First-principles data

When Ba6Ga10Al2O23(O2) in C2, #5 is calculated with r²SCAN, the E_f is -2.5 eV per atom.
When Rh3Ga16 intermetallic in Ccce, #68 is calculated with r²SCAN, the E_f is -0.3 eV per atom.
When Li7NbO6 in R3 is calculated with r²SCAN, the m_e* is 2.79 m_0.
When La5Ga2O2 in Ima2 is calculated with r²SCAN (remark: the magnetic order is undecided), the largest site-resolved magnetic moment is 0.03 μ_B, the μ_0M is 0.03 T and the absolute DOS spin polarization at E_F is 23 %.
We ran HSE06 + spin-orbit coupling on mobile holes (h⁺) in indium aluminum arsenide (In2AlAs3) in I-4m2, #119 and found that its thermopower S with 1e+18 carriers/cm³ at 300 K is 380 uV/K, its thermopower S with 1e+19 carriers/cm³ at 300 K is 219 uV/K, its thermopower S with 1e+20 carriers/cm³ at 300 K is 107 uV/K and its thermopower S with 1e+21 carriers/cm³ at 300 K is 41 uV/K.
We ran PBEsol on SrCuZn3 in Cmcm and found that its E_f is -0.2 eV per atom.
We ran r²SCAN+rVV10 on Zn2Sn2Sb3P in C2 (remark: without LO-TO splitting) and found that its ω_max(Γ) is 321 cm-1.
We ran r²SCAN on Y2O3 in P21/m and found that its ratio of bulk modulus to shear modulus is 2.94, its P-wave velocity V_P is 6.33 km s⁻¹, its transverse speed of sound is 3.06 km s⁻¹, its mean sound velocity v_m is 3.44 km s⁻¹, its characteristic Debye temperature Θ is 428 K and its minimum phonon thermal conductivity is 1.2 W/(m K). In experiments on Y2O3 (Ia-3), the longitudinal speed of sound is 6.88 km/s (at room temperature, by a pulse-echo method, on a polycrystal) and the transverse speed of sound is 3.67 km/s (polycrystal, 99.99% dense, ultrasonic pulse-echo). In experiments on Y2O3 (cubic, Ia-3), the Debye temperature is 465 K (single crystal).
We ran r²SCAN on Mn2Si3O8 in P-1, #2 and found that its largest site-resolved magnetic moment is 4.19 μ_B, its μ_0M is 0.00 T and its ferromagnetic stabilization energy relative to the lowest competing magnetic order is -68 meV per magnetic atom.
We ran r²SCAN with hybrid band edges on an a-B0.8Ti0.2O1.6/4H-SiC stack (remark: a learned potential made the glass; this method failed a lab check: barrier for electrons) and found that its conduction band offset E_c(B0.8Ti0.2O1.6) − E_c(4H-SiC) is 1.319 eV.
We ran r²SCAN on Y6Ge3AsS2 in C2/m, #12 and found that its elastic constant C44 is 62.0 GPa, its elastic constant C55 is 36.7 GPa, its elastic constant C66 is 28.2 GPa, its elastic constant C15 is 12.8 GPa, its elastic constant C25 is -1.8 GPa and its elastic constant C35 is -16.2 GPa.
We ran r²SCAN+rVV10 on a-(TiO2)0.6(PbO)0.4 (remark: a learned potential made the glass; this method failed its lab check; its conductivities tend to be low) and found that its Allen–Feldman κ at 600 K is 0.756 W/(m K).
We ran HSE06+D3 on InGaSe2 in P3m1 and found that its computed direct gap E_g,dir is 1.354 eV.
When C18H38N4O7 in C2, #5 is calculated with r²SCAN+rVV10, the ratio of bulk modulus to shear modulus is 2.57, the P-wave velocity V_P is 3.98 km s⁻¹, the transverse speed of sound is 2.01 km s⁻¹, the mean sound velocity v_m is 2.26 km s⁻¹, the characteristic Debye temperature Θ is 334 K and the minimum phonon thermal conductivity is 1.1 W/(m K).
We ran r²SCAN+DMFT at 600 K on calcium tantalum nitride (CaTaN2) in R-3m, #166 and found that its spectral weight on magnetic ions normalised to the total at the poorer edge of the DMFT energy gap, assigned 0 if there is no gap or a broad band sets it is 0.00 %.
We ran r²SCAN with HSE06 band edges on N on O's site in SrWO4 in P4/nbm (remark: further charges may be stable) and found that its E_CBM - E(2+/3+) is 4.42 eV, its E(+/2+) - E_VBM is 1.27 eV, its E_CBM - E(+/2+) is 4.07 eV, its E(-/0) - E_VBM is 2.67 eV and its E_CBM - E(-/0) is 2.67 eV.